According to r2SCAN+rVV10, P213 PtAl(100) on P42/nmc ZrO2(001) has a shortest nearest-neighbour distance across the interface of 1.80 Å and an interfacial dipole of -0.126 eV.
At the r2SCAN+rVV10 level, LaGeTe3 (#14) shows a tellurium 5s occupation number per atom of 1.8, a centre of gravity of the occupied Te 5s states with respect to the top of the valence band of -10.60 eV, a tellurium 5p occupation number per atom of 4.3 and a centre of gravity of the occupied Te 5p states with respect to the top of the valence band of -2.09 eV.
According to full matrix elements in PBEsol, on HSE06's bands, CsBaBr3 (R3c) has a μ_e from full e–ph matrix elements of 22 cm²/Vs and a hole mobility μ_h (full matrix elements) of 0.0 cm²/Vs.
At the r2SCAN+rVV10 level, Al2PuCl8 (#15) shows a magnetic moment of 0.55 μB/atom.
According to DFT-r2SCAN, BaInTaO5 (C2/c) has a closest Ta–O contact distance of 1.98 Å, a closest In–O contact distance of 2.04 Å and a closest Ba–O contact distance of 2.70 Å.
According to r2SCAN-L, the neutral point defect Va_V (site 1 of 3) in V6MoFe (#123) (32-atom supercell, referenced to the pure elements) (remark: doubtful: it includes the strain energy of another functional's geometry) has a defect formation enthalpy ΔH_f of 1.85 eV.
According to r2SCAN with spin–orbit coupling, p-type transport in Sr2CaAsN (#74) (remark: The undoped crystal's own electrons and holes change the coefficient by 10 μV/K or more up to 10¹⁸ per cm³ at 900 K, and the second set's often at heavier doping and lower temperature too. Those values hang on the gap, and on giving electrons and holes the same relaxation time. r2SCAN usually makes a gap too narrow. HSE06 gives these bands a gap of 1.09 eV) has a S at carrier concentration 1e+18 cm⁻³ and T = 600 K of 530 μV/K, a S at carrier concentration 1e+19 cm⁻³ and T = 600 K of 339 μV/K, a S at carrier concentration 1e+20 cm⁻³ and T = 600 K of 184 μV/K and a S at carrier concentration 1e+21 cm⁻³ and T = 600 K of 102 μV/K.
At the DFT-r2SCAN level, MgZrRh2 (#123) shows a maximum ρλ over the transport axes of 29.5 ×10⁻¹⁶ Ω m².
According to r2SCAN+rVV10, a film of LaRh2(100) on AgAuF4(100) (remark: this method failed a lab check: work of separation) has a work of separation of 2.76 J/m².
According to r2SCAN+U, FeCrO4F (#15) has a mean atoms-in-molecules (AIM) basin volume for Fe of 7.4 Å3, a mean atoms-in-molecules (AIM) basin volume for Cr of 7.1 Å3, a mean atoms-in-molecules (AIM) basin volume for O of 15.8 Å3 and a mean atoms-in-molecules (AIM) basin volume for F of 14.7 Å3.
According to r2SCAN+rVV10, BaLa3Te4 (#65) has a formation energy from the elements of -1.88 eV atom⁻¹.
According to DFT-HSE06, Cs3RbOs2O8 (#164) has a computed E_g^dir of 2.55 eV.
According to DFT-r2SCAN, Ti8Al4CN3 (P-3m1) has a D_calc of 4.27 g/cm^3, a formation energy ΔE_cp relative to the most competing phases of 3 meV atom⁻¹, an energy of cohesion of 5.77 eV atom⁻¹ and a density of states at the Fermi energy of 0.45 per eV per atom.
According to r2SCAN and r2SCAN+rVV10, MgHgZn2Se4 (#121) (remark: signs depend on the cell's orientation) has a r63 (electronic contribution) of -3.09 pm/V and a r41 (electronic contribution) of -3.05 pm/V.
At the DFT-PBEsol level, Ta2AuNiCu2In2 (#115) shows a density of states N(E) averaged over approximately E_F ± 0.2 eV of 0.552 states/eV per atom, a polycrystalline shear modulus in the Voigt-Reuss-Hill approximation of 41.58 GPa, a Hill-averaged Young's modulus of 115.4 GPa, a C11 of 245.5 GPa, a C12 of 103.3 GPa and a C13 of 163.3 GPa.
At the r2SCAN shifted to the HSE06 gap with spin–orbit coupling level, BaCaBiI (#166) shows a static refractive index n(0) of 2.48, an electronic part of the relative permittivity (ε_el) of 6.15, a refractive index at 589 nm of 3.06, a zero-frequency electronic birefringence Δn(0) of 0.053, a birefringence at 589 nm of 0.330 and a direct optical absorption onset E_onset at 1 μm⁻¹ of 2.11 eV.
According to DFT-r2SCAN, Sr3Ag2Au4 (#12) has an unscreened intraband plasma energy of 4.43 eV, a lowest principal unscreened plasma frequency of 3.37 eV, a lowest plasmon energy of 7.19 eV, a plasmonic quality factor −ε_1/ε_2 at 633 nm of 0.24, an α_s (opaque sample) of 42 % and a visible transmittance T_vis at a film thickness of 10 nm of 36 %.
According to r2SCAN+rVV10, 1T-TiS2 has a splitting of the top two valence bands of 0.00 eV.
According to DFT-PBEsol, BaEr2CoO5 (#71) has a unit-cell edge length a of 3.624 Å, a lattice parameter b of 5.716 Å, a lattice constant c of 11.35 Å, a D_calc of 8.627 g/cm^3 and an average nearest-neighbor distance of 2.178 Å. In the lab, it shows a = 3.734, b = 5.77, c = 11.421 Å (single crystal, single-crystal X-ray diffraction, on the paper's own axes).
According to DFT-HSE06, CsZnSb (#187) has a computed bandgap energy of 1.06 eV.
At the DFT-r2SCAN level, AlNpF6 (#225) shows a formation energy from the elements of -3.93 eV atom⁻¹.
At the DFT-r2SCAN level, LaRu2Sb2 (#129) shows a maximum ρλ over the transport axes of 53.6 ×10⁻¹⁶ Ω m².
At the r2SCAN+rVV10 shifted to the HSE06 gap level, C14H12Cl2N2 (#14) shows a direct optical absorption onset E_onset at 1 μm⁻¹ of 2.97 eV, a computed offset of the absorption onset above the band gap of 0.04 eV, a direct optical absorption onset E_onset at 10 μm⁻¹ of 3.10 eV, an absorption coefficient at 589 nm from direct transitions of 0.00 per μm and an ideal solar cell efficiency for a 0.5 μm thick absorber with direct absorption only of 4.8 %.
According to r2SCAN+rVV10, Cu2SbBr6 (#12) has an absolute local spin moment on Cu including SOC of 0.29 Bohr magnetons and a total spin moment (SOC included) of 0.97 μB per formula unit.
According to a dielectric-dependent hybrid with spin–orbit coupling, the interface of La0.5Bi0.5GaO3 with PbTiO3, (001) orientation, at the in-plane lattice constant of La0.5Bi0.5GaO3 has a hole barrier from the first layer into the second layer of -0.573 eV, a computed bandgap of the first layer of 4.082 eV and a computed bandgap of the second layer of 2.363 eV.
According to the study of a defect in HSE06 (on r2SCAN's structures), the point defect Vac_S in Cu2Cd3Ge2S8 (#81) has a donor level below the CBM (HSE06) of 1.61 eV and a depth of the deepest anion vacancy level from the nearest band edge (HSE06) of 0.37 eV.
According to DFT-r2SCAN, Na2W2O7 (#36) has a magnetic moment of 0.00 μB/atom.
At the DFT-HSE06 level, Ge_Zr-N_O in monoclinic ZrO2 shows a total magnetisation (charge state +4) of 1 Bohr magnetons, a total magnetisation (charge state +3) of 0 Bohr magnetons, a total magnetisation (charge state +1) of 0 Bohr magnetons, a total magnetisation (charge state -1) of 0 Bohr magnetons and a total magnetisation (charge state -3) of 0 Bohr magnetons.
According to r2SCAN+rVV10, a film of ZnAl2O4(111) on trigonal GeO2(10-10) has a shortest nearest-neighbour distance across the interface of 1.83 Å.
According to r2SCAN+rVV10 with HSE06 band edges, the point defect As_In in chalcopyrite In0.5Al0.5As has a free-to-bound emission linewidth at 300 K (electron capture in charge state +1) of 0.24 eV.
At the DFT-HSE06 level, Rb2WO2F4 (#12) shows a computed bandgap energy of 4.20 eV.
According to r2SCAN+rVV10, K3Ce2NpSe6 (C2/m) has a closest Np–Se contact distance of 2.96 Å, a closest Ce–Se contact distance of 2.99 Å and a closest K–Se contact distance of 3.30 Å.